Computed values

Crystal & Symmetry & System & Method & Result & measured \\
\hline
orthorhombic Os$_2$SiB & Pnma & - & DFT (r2SCAN) & cell volume per atom 12 Å³ per atom & - \\
triclinic CaTa$_2$(BO$_3$)$_4$ & P$\bar{1}$ & - & HSE06, on the structure from r²SCAN & ion-clamped dielectric constant from the HSE06 hybrid functional 3.17 & - \\
LiNbO3-type MgTiO$_3$ & R3c & - & DFT (r2SCAN) & largest squared coupling factor of the longitudinal thickness mode 14.6 %; maximum longitudinal piezoelectric coefficient d$_{33}$ 18.7 pC/N; maximum longitudinal piezoelectric constant e$_{33}$ 2.87 C/m2; max. clamped-film piezoelectric constant e31,f 2.28 C/m2; piezoelectric voltage coefficient g$_{33}$ along the direction of its maximum 73.4 mV m/N; largest ratio of the squared effective piezoelectric coefficient e$_{31}$,f to the absolute permittivity 22.0 GPa & - \\
tetragonal BaNb$_4$O$_6$ & P4/mmm & - & DFT (r2SCAN) & ρ 6.96 g/cc; energy above the convex hull of competing phases -3 meV atom⁻¹; crystal binding energy relative to isolated atoms 6.74 eV atom⁻¹; total density of states (TDOS) at E$_F$ 0.21 per eV per atom & - \\
Li4Bi2O5 & Cmcm & - & DFT (r2SCAN) & formation energy per atom -1.7 eV atom⁻¹ & - \\
triclinic UO$_3$ & P$\bar{1}$ & - & r²SCAN+D4 & cell volume per atom 13 Å³ per atom & UO3 (Pm-3m): volume 17.82 Å³/atom (diffraction) \\
BaSrCrF6 & Pmmm & - & r²SCAN+U & maximum magnetic moment on an individual atom 2.89 μ_B; magnetization 0.00 T; min(E$_{non}$-FM) − E$_{FM}$ -34 meV per magnetic atom & - \\
tetragonal LaIrSi$_3$ & I4mm & - & DFT (r2SCAN) & cell volume per atom 18 Å³ per atom & volume 18.04 Å³/atom (diffraction) \\
rhombohedral Sb$_4$Ga$_3$As$_7$ & R3m & - & DFT (LDA) & density of states within about 0.4 eV of the Fermi energy 0.270 states/eV per atom & - \\
triclinic Sm$_3$(BO$_3$)S$_3$ & P$\bar{1}$ & - & r²SCAN+rVV10 & cell volume per atom 17 Å³ per atom & - \\
rhombohedral Zn(IO$_3$)Cl & R3 & - & r²SCAN+rVV10 & cell volume per atom 22 Å³ per atom & - \\
tetragonal RbClO$_4$ & I4$_1$/amd & - & hybrid DFT (HSE06) & formation energy per atom -0.6 eV atom⁻¹ & RbClO4 (Pnma): formation enthalpy -437.19 kJ/mol (298 K) \\
hcp Re & - & - & DFT-PBEsol & density of states within about 0.2 eV of the Fermi energy 0.846 states/eV per atom; average v$_F$ 5.542 10⁵ m/s; Voigt–Reuss–Hill shear modulus 184.4 GPa; polycrystalline Young's modulus (Hill) 479.8 GPa; C$_{11}$ 656.5 GPa; C$_{12}$ 305.2 GPa & shear modulus 178.8 GPa (single crystal, Hill average of measured single-crystal constants), Young's modulus 462 GPa (298 K), C11 617.73 GPa (hcp, single crystal, 298 K, adiabatic), C12 270 GPa (single crystal, 298 K, adiabatic) \\
B2 IrAl & Pm$\bar{3}$m & - & DFT-PBEsol & e-ph coupling constant 0.102; electron MFP at room temperature 111.3 nm & - \\
cubic TiFeCoGe & F$\bar{4}$3m & double counting: fixed, kelvin: 600 & PBEsol+DMFT at 600 K with a fixed double counting & magnetic-ion PDOS normalized to the total DOS at the poorer DMFT gap edge (0 when the gap is absent or determined by a wide band) 0.0 % & - \\
AlB2-type ScB$_2$ & - & - & DFT (r2SCAN) & electrical resistivity at 300 K 9 uOhm cm & resistivity 55 μΩ cm \\